First-principles data

SrTiP2O8 (C2/c)
functional: HSE06
lattice constant a: 16.65 Å
lattice constant b: 5.170 Å
lattice constant c: 8.207 Å
measured: a = 16.462, b = 5.172, c = 8.119 Å (single crystal, single-crystal X-ray diffraction, on the paper's own axes)

InGa₃As₃Sb (Pm, No. 6), substitutional C on the As site (CAs) (next to 3 Ga and 1 In), 1 out of 12
functional: r²SCAN
lattice constant a: 6.837 Å
lattice constant b: 4.079 Å
lattice constant c: 7.062 Å
mean distance from the doped site to its 4 nearest neighbours: 2.100 Å
change in volume per atom: -4.249 %